Values from experiment

Task: give the experimental result for Al13(CrSi)4 (F-43m, 84 atoms per cell).
Answer: unit cell volume 1295 Å³, or 15.42 Å³ per atom

Task: give the experimental result for Zr6Fe16Si7 (Fm-3m, 116 atoms per cell, polycrystal, X-ray powder diffraction).
Answer: unit cell volume 1533 Å³, or 13.21 Å³ per atom

Task: give the experimental result for Co2Al5 (D8_11 type, P63/mmc, 28 atoms per cell).
Answer: unit cell volume 388.7 Å³, or 13.88 Å³ per atom

Q: What unit cell volume has been measured for C14H9I (Pnma, 96 atoms per cell, 293 K, diffraction)?
A: 1102 Å³, or 11.48 Å³ per atom.